Ba$_{3}$CoRu$_{2}$O$_{9}$ (#63) (T = 300 K) was studied in r2SCAN+U, where its lattice thermal conductivity (a) equals 3.3 W/(m K), its lattice thermal conductivity (b) equals 3.5 W/(m K) and its lattice thermal conductivity (c) equals 3.4 W/(m K).

Within r2SCAN+rVV10, Ca$_{3}$As$_{2}$P (#189) (T = 300 K) is found to have a lattice thermal conductivity (a) of 4.5 W/(m K), a lattice thermal conductivity (b) of 4.5 W/(m K) and a lattice thermal conductivity (c) of 5.3 W/(m K).

Within r²SCAN, ZnGa$_{2}$S$_{4}$ (#111) (T = 600 K) is found to have a lattice thermal conductivity of 7.1 W/(m K), an isotopically pure lattice thermal conductivity of 7.2 W/(m K), a lattice thermal conductivity in 100 nm grains of 4.2 W/(m K), a lattice thermal diffusivity of 3.7 mm²/s, an isochoric heat capacity of 1.94 MJ/(m³ K) and a heat capacity weighted anharmonic linewidth percent of frequency of 1.7.

Within r2SCAN+U, Nd2CoPtO6 (P21/c) (at 600 K) is found to have a lattice thermal conductivity of 2.8 W/(m K), an isotopically pure lattice thermal conductivity of 2.8 W/(m K), a lattice thermal conductivity in 100 nm grains of 2.3 W/(m K), a lattice thermal diffusivity of 0.89 mm²/s, an isochoric heat capacity of 3.17 MJ/(m³ K) and a heat capacity weighted anharmonic linewidth percent of frequency of 4.7.

In the lab, SrCaF4 (alloy, Fm-3m) shows a thermal conductivity of 3.38 W/(m K) (295 K). SrCaF$_{4}$ (#141) (T = 300 K) was studied in r²SCAN, where its lattice thermal conductivity (a) equals 4.7 W/(m K), its lattice thermal conductivity (b) equals 4.7 W/(m K) and its lattice thermal conductivity (c) equals 4.9 W/(m K).

Ba$_{3}$Sb$_{2}$ (#164) (T = 600 K) was studied in r2SCAN+rVV10, where its lattice thermal conductivity (a) equals 0.62 W/(m K), its lattice thermal conductivity (b) equals 0.62 W/(m K) and its lattice thermal conductivity (c) equals 0.55 W/(m K).

MnSc$_{2}$ZrS$_{6}$ (#146) (T = 600 K) was studied in r²SCAN, where its lattice thermal conductivity (a) equals 1.5 W/(m K), its lattice thermal conductivity (b) equals 1.5 W/(m K) and its lattice thermal conductivity (c) equals 1.7 W/(m K).

FeNbTe$_{3}$ (#11) (T = 300 K) was studied in r2SCAN+rVV10, where its lattice thermal conductivity (a) equals 1.6 W/(m K), its lattice thermal conductivity (b) equals 7.5 W/(m K) and its lattice thermal conductivity (c) equals 4.5 W/(m K).

Cu2HgSnTe2S2 (C2) (for T = 300 K) was studied in r2SCAN+rVV10, where its lattice thermal conductivity equals 1.6 W/(m K), its isotopically pure lattice thermal conductivity equals 1.6 W/(m K), its lattice thermal conductivity in 100 nm grains equals 0.97 W/(m K), its lattice thermal diffusivity equals 1.0 mm²/s, its isochoric heat capacity equals 1.57 MJ/(m³ K) and its heat capacity weighted anharmonic linewidth percent of frequency equals 2.7.

Within r2SCAN+rVV10, Sr2ZnSbN (P21/m) (at 300 K) is found to have a lattice thermal conductivity of 3.1 W/(m K), an isotopically pure lattice thermal conductivity of 3.1 W/(m K), a lattice thermal conductivity in 100 nm grains of 2.2 W/(m K), a lattice thermal diffusivity of 2.0 mm²/s, an isochoric heat capacity of 1.55 MJ/(m³ K) and a heat capacity weighted anharmonic linewidth percent of frequency of 2.0.

Na$_{2}$Cu$_{3}$Ge$_{4}$O$_{12}$ (#2) (T = 300 K) was studied in r²SCAN, where its lattice thermal conductivity equals 3.1 W/(m K), its isotopically pure lattice thermal conductivity equals 3.1 W/(m K), its lattice thermal conductivity in 100 nm grains equals 2.5 W/(m K), its lattice thermal diffusivity equals 1.2 mm²/s, its isochoric heat capacity equals 2.55 MJ/(m³ K) and its heat capacity weighted anharmonic linewidth percent of frequency equals 2.9.

Li$_{2}$ZnGeO$_{4}$ (#31) (T = 300 K) was studied in r²SCAN, where its lattice thermal conductivity equals 17 W/(m K), its isotopically pure lattice thermal conductivity equals 18 W/(m K), its lattice thermal conductivity in 100 nm grains equals 9.3 W/(m K), its lattice thermal diffusivity equals 6.2 mm²/s, its isochoric heat capacity equals 2.80 MJ/(m³ K) and its heat capacity weighted anharmonic linewidth percent of frequency equals 0.95.